Task: estimate the r2SCAN+rVV10 result for Na2RuONBr5 in Pmn21 (no spin).
Answer: density 3.73 g/cm³ and cohesive energy 3.34 eV/atom

Task: estimate the r2SCAN+rVV10 result for As8S14 in P-1.
Answer: magnetic moment 0.00 μB/atom

Task: estimate the EAM (force field) result for Pt2CuAg in P4/mmm.
Answer: elastic constant C44 92.85 GPa, Poisson's ratio (Hill average) 0.360, longitudinal speed of sound in a polycrystal 4.293 km/s, transverse speed of sound in a polycrystal 2.009 km/s and elastic Debye temperature 278.2 K

Task: estimate the r2SCAN meta-GGA result for RbNaIn2Te4 in Pc.
Answer: formation energy -0.81 eV/atom

Task: estimate the DFT (PBEsol) result for AlB2-type TiB2 (+2% biaxial (0001) strain at constant perpendicular cell length).
Answer: calculated band gap 0.00 eV
Experiment gives unstrained TiB2 (P6/mmm) a band gap of 0 eV (a metal, no gap).

Task: estimate the r2SCAN meta-GGA result for MnFe2Co3 in P-62m.
Answer: largest atomic moment 3.65 μB, magnetisation 0.97 T, size of the spin polarisation at Fermi level 36 % and lead of parallel spins over the best other order -27 meV per magnetic atom

Task: estimate the HSE06 hybrid DFT result for SrCa2Sc6O12 in P-3.
Answer: electronic permittivity 3.90, lowest optical vibration at Γ -56 cm⁻¹ and highest vibration at Γ, with the longitudinal shift 685 cm⁻¹

Task: estimate the MACE-MPA-0 (machine-learned potential) result for BaV2H2 in P-3m1.
Answer: elastic constant C11 61.03 GPa, elastic constant C12 52.13 GPa, elastic constant C13 41.05 GPa, elastic constant C33 53.94 GPa and elastic constant C44 10.51 GPa

Task: estimate the DFT (PBE) result for the (11-20) facet of AgBiS2 in R-3m (6.2 Å thick film).
Answer: calculated smallest direct gap 0.715 eV

Task: estimate the DFT (PBEsol) result for fluorite CdF2 in Fm-3m.
Answer: lattice constant a 5.377 Å, density 6.428 g/cm³, mean distance to the nearest neighbour 2.328 Å, shortest distance from F to its first shell of neighbours 2.328 Å and longest distance from F to its first shell of neighbours 2.328 Å
Experiment gives CdF2 (Fm-3m) a = 5.388 Å (cubic) and a density of 6.39 g/cm³.

Q: What does r2SCAN meta-GGA give for Y2ZrO5 in I-4m2?
A: The density is 5.28 g/cm³, the energy above competing phases is 168 meV/atom and the cohesive energy is 7.20 eV/atom.

Task: estimate the GFN1-xTB (tight binding) result for C in R-3m (-3% biaxial strain in the (0001) plane).
Answer: volume 8.1 Å³/atom
As measured, unstrained C (Fd-3m) has a volume of 5.67 Å³/atom (323 K, diffraction).

Task: estimate the r2SCAN+rVV10 result for LiPrBr2 in P63/mmc.
Answer: formation energy -1.57 eV/atom

Q: What does DFT (PBE) give for the (100) facet of Al5N3As2 in I-4m2 (7.1 Å thick film)?
A: The work function is 3.87 eV.

Task: estimate the r2SCAN meta-GGA result for Cr3B4 in Immm.
Answer: bulk modulus 238 GPa

Q: What does r2SCAN+U give for TiVF6 in Fm-3m (remark: the magnetic order is undecided)?
A: The largest atomic moment is 2.10 μB, the magnetisation is 0.29 T and the lead of parallel spins over the best other order is 1 meV per magnetic atom.

Task: estimate the DFT (PBE) result for rock-salt HfC in Fm-3m.
Answer: volume 12.6 Å³/atom

Task: estimate the optB86b-vdW result for Na2AgBr3 in P-3m1.
Answer: formation energy -1.18 eV/atom

Q: What does revPBE give for antiperovskite ZnCNi3?
A: The density of states within about 0.2 eV of the Fermi level is 0.874 states/eV per atom.

Task: estimate the rSCAN result for NaInSe2 in R-3m.
Answer: electron effective mass 0.35 m_e

Task: estimate the r2SCAN meta-GGA result for Ca2ZnGa2 in Cmcm.
Answer: volume 23.0 Å³/atom

Q: What does DFT (PBE) give for LaRhGe3 in I4mm?
A: The formation energy is -0.76 eV/atom.

Q: What does r2SCAN+rVV10 give for the (111) facet of Ce3B2C3 in Cmmm?
A: The work function is 2.74 eV.

Q: What does r2SCAN meta-GGA give for AlF3 in P42/mnm?
A: The formation energy is -3.82 eV/atom.
Measurements on AlF3 (R-3c) find a formation enthalpy of -1504 kJ/mol, or -3.897 eV/atom (298 K).

Q: What does r2SCAN meta-GGA give for MgMnAu2 in Fm-3m (remark: the magnetic order is undecided)?
A: The largest atomic moment is 4.23 μB, the magnetisation is 0.74 T, the size of the spin polarisation at Fermi level is 26 % and the lead of parallel spins over the best other order is 2 meV per magnetic atom.

Task: estimate the PET-OMat, anharmonic (SCPH), on a structure that the potential relaxed and DFT didn't result for AgPr3Cu2Cl12 in P-6 (temperature: 300).
Answer: lowest static frequency in the superlattice at 300 K by SCPH in a learned potential 30 cm⁻¹, static frequency of the softest mode that doubles the cell at 300 K by SCPH in a learned potential 30 cm⁻¹, static frequency of the lowest optical mode at Γ, if it's polar, at 300 K by SCPH in a learned potential 34 cm⁻¹, anharmonicity σ, with zero-point motion, at 300 K by SCPH in a learned potential 0.35, vibrational free energy at 300 K by SCPH in a learned potential -38.5 meV per atom and temperature from which it is stable by SCPH in a learned potential 0.0 K

Task: estimate the HSE06 hybrid DFT result for Cs4Sn3Br12 in R3m.
Answer: calculated least direct gap 1.15 eV

Q: What does DFT (PBEsol) give for Be in P63/mmc?
A: The density of states within about 0.2 eV of the Fermi level is 0.067 states/eV per atom, the Drude plasma energy (mean over directions) is 5.755 eV, the Drude plasma energy (in the basal plane) is 6.126 eV, the Drude plasma energy (along c) is 4.931 eV, the resistivity times mean free path, ρλ (mean over directions) is 18.71 10⁻¹⁶ Ω m² and the resistivity times mean free path, ρλ (in the basal plane) is 17.03 10⁻¹⁶ Ω m².

Task: estimate the GW (G₀W₀@PBE) result for BN in F-43m.
Answer: calculated smallest direct gap 10.95 eV
As measured, BN (hexagonal (layered), P63/mmc) has a smallest direct gap of 6.42 eV (film, 300 K, photocurrent excitation spectroscopy).

Q: What does GW (G₀W₀@r2SCAN) give for LaAuO2 in P63/mmc?
A: The calculated band gap is 4.08 eV.

Task: estimate the r2SCAN meta-GGA result for Ti3Co2H10 in I4/mmm.
Answer: density 4.66 g/cm³, energy above competing phases 80 meV/atom, cohesive energy 3.37 eV/atom and states at Fermi level 0.29 per eV per atom

Task: estimate the r2SCAN+rVV10 result for CsHg4Cl5 in I4mm.
Answer: density 5.96 g/cm³ and cohesive energy 2.01 eV/atom